First-principles data

Q: What does r²SCAN give for tetragonal NiPdAuZn3 (space group I4/mmm) (+0.75% (110) biaxial strain)?
A: The lattice constant a is 3.960 Å, the lattice constant c is 21.09 Å, the density is 11.21 g/cm³, the mean distance to the nearest neighbour is 2.600 Å, the shortest distance from Zn to its first shell of neighbours is 2.494 Å and the longest distance from Zn to its first shell of neighbours is 3.033 Å.

Q: What does r²SCAN+rVV10 give for a Br substitutional on S (Br_S) (next to 3 Pb and 2 Sn) in orthorhombic Pb3SnS4 (space group Amm2) (on 1 of 12 sublattice sites)?
A: The lattice constant a is 8.439 Å, the lattice constant b is 4.124 Å, the lattice constant c is 11.92 Å, the mean distance from the doped site to its 5 nearest neighbours is 3.122 Å and the change in volume per atom is 2.291 %.

Q: What does r²SCAN give for wurtzite-stannite Ag2ZnSiS4 (-1% (001) biaxial strain)?
A: The lattice constant a is 7.250 Å, the lattice constant b is 6.974 Å, the lattice constant c is 6.494 Å, the density is 4.425 g/cm³, the mean distance to the nearest neighbour is 2.247 Å and the shortest distance from S to its first shell of neighbours is 2.118 Å.
Experimentally, unstrained Ag2ZnSiS4 (monoclinic, Pc) has a density of 4.366 g/cm³ (calculated from X-ray cell).

Q: What does r²SCAN-L give for δ-HfN?
A: The lattice constant a is 4.538 Å.
Experiment gives HfN (Fm-3m) a = 4.512 Å (cubic, 298 K, X-ray diffraction).

Q: What does HSE give for rhombohedral ScTlSe2 (space group R-3m)?
A: The lattice constant a is 3.962 Å, the lattice constant c is 23.16 Å, the density is 6.445 g/cm³, the mean distance to the nearest neighbour is 2.871 Å and the mean distance from Tl to its 6 nearest neighbours is 3.293 Å.
In experiments on it, a = 3.937, c = 23.194 Å (powder).

Q: What does r²SCAN+D3(BJ) give for monoclinic Sb4S5 (space group P2_1) (at 2 GPa)?
A: The lattice constant a is 6.696 Å, the lattice constant b is 11.62 Å, the lattice constant c is 6.634 Å, the density is 4.586 g/cm³, the mean distance to the nearest neighbour is 2.438 Å and the shortest distance from Sb to its first shell of neighbours is 2.425 Å.

Q: What does r²SCAN give for a Cl substitutional on Se (Cl_Se) (site 2 of 2) in orthorhombic MgZnSe2 (space group Pmc2_1) (on 1 of 16 sublattice sites)?
A: The lattice constant a is 4.148 Å, the lattice constant b is 7.138 Å, the lattice constant c is 6.740 Å, the mean distance from the doped site to its 4 nearest neighbours is 2.726 Å and the change in volume per atom is 1.731 %.

Q: What does r²SCAN+D3(BJ) give for orthorhombic PtNO2F6 (space group Cmmm) (at 4 GPa)?
A: The lattice constant a is 6.218 Å, the lattice constant b is 6.701 Å, the lattice constant c is 5.408 Å, the density is 5.233 g/cm³, the mean distance to the nearest neighbour is 1.666 Å and the shortest distance from O to its first shell of neighbours is 1.130 Å.

Q: What does r²SCAN give for rhombohedral BaSb2B2O7 (space group R32)?
A: The lattice constant a is 5.102 Å, the lattice constant c is 22.03 Å, the density is 5.160 g/cm³ and the mean distance to the nearest neighbour is 1.668 Å.

Task: estimate the r²SCAN result for tetragonal Nb5Cr4Fe (space group P4/mmm).
Answer: lattice constant a 3.099 Å, lattice constant c 15.42 Å, density 8.164 g/cm³, mean distance to the nearest neighbour 2.676 Å and shortest distance between two atoms 2.665 Å

Task: estimate the r²SCAN result for InCl3 (space group C2/m).
Answer: lattice constant a 6.481 Å, lattice constant b 11.214 Å, lattice constant c 6.523 Å and cell angle β 108.69 degrees
As measured, it has a = 6.415, b = 11.09, c = 6.292 Å (229.99 K, X-ray diffraction, on the paper's own axes).

Q: What does HSE give for triclinic BaSc2Se4O12 (space group P-1)?
A: The lattice constant a is 5.364 Å, the lattice constant b is 7.230 Å, the lattice constant c is 7.976 Å, the density is 3.967 g/cm³ and the mean distance to the nearest neighbour is 1.785 Å.